Rh3Sc (ordered Cu3Au type, Pm-3m, 4 atoms per cell) | lab-measured | conventional cell volume 59.23 Å³, or 14.81 Å³ per atom
Ta2NiO6 (P42/mnm, Z = 2, diffraction) | lab-measured | conventional cell volume 204 Å³, or 11.33 Å³ per atom
Fe3C (Pnma, Z = 4, 60 K, diffraction) | lab-measured | conventional cell volume 154.6 Å³, or 9.66 Å³ per atom
FeHO2 (Cmcm, Z = 4, diffraction) | lab-measured | conventional cell volume 148.1 Å³, or 9.26 Å³ per atom
LiC6 (first-stage graphite intercalation compound, P6/mmm, Z = 1) | lab-measured | conventional cell volume 59.48 Å³, or 8.50 Å³ per atom
RbErO2 (R-3m, hexagonal axes, Z = 3, diffraction) | lab-measured | conventional cell volume 200 Å³, or 16.66 Å³ per atom
CuI (zincblende, F-43m, 8 atoms per cell, 298 K) | lab-measured | conventional cell volume 221.4 Å³, or 27.68 Å³ per atom
YH2 (Fm-3m, Z = 4) | lab-measured | conventional cell volume 141 Å³, or 11.75 Å³ per atom
Bi (hex, R-3m, hexagonal axes, 6 atoms per cell) | lab-measured | conventional cell volume 212.3 Å³, or 35.38 Å³ per atom
TiSbCo (MgAgAs type (half-Heusler), F-43m, 12 atoms per cell) | lab-measured | conventional cell volume 202.5 Å³, or 16.87 Å³ per atom
CaS (Fm-3m, 8 atoms per cell, powder, 298 K) | lab-measured | conventional cell volume 184.7 Å³, or 23.09 Å³ per atom
HoNi4B (P6/mmm, Z = 2, polycrystal, 300 K, powder X-ray diffraction) | lab-measured | conventional cell volume 148.5 Å³, or 12.37 Å³ per atom
Pb3(PS4)2 (cubic, P213, Z = 4, single crystal, single-crystal X-ray diffraction) | lab-measured | conventional cell volume 1304 Å³, or 25.07 Å³ per atom
KPH3O4F (P21/c, 40 atoms per cell, 292 K, diffraction) | lab-measured | conventional cell volume 461.3 Å³, or 11.53 Å³ per atom
FeS (tetragonal P4/nmm, P4/nmm, Z = 2, single crystal, 300 K, X-ray diffraction) | lab-measured | conventional cell volume 68.13 Å³, or 17.03 Å³ per atom
EuIr2 (C15 Laves phase (Cu2Mg type), Fd-3m, Z = 8) | lab-measured | conventional cell volume 433.1 Å³, or 18.05 Å³ per atom